C14H10CoN8O2 (C2/m, Z = 2, 293 K, diffraction) was studied experimentally, and its unit cell volume equals 800.4 Å³.

As measured, CaCO3 (R-3c, hexagonal axes, Z = 6, diffraction) is found to have a unit cell volume of 367.4 Å³.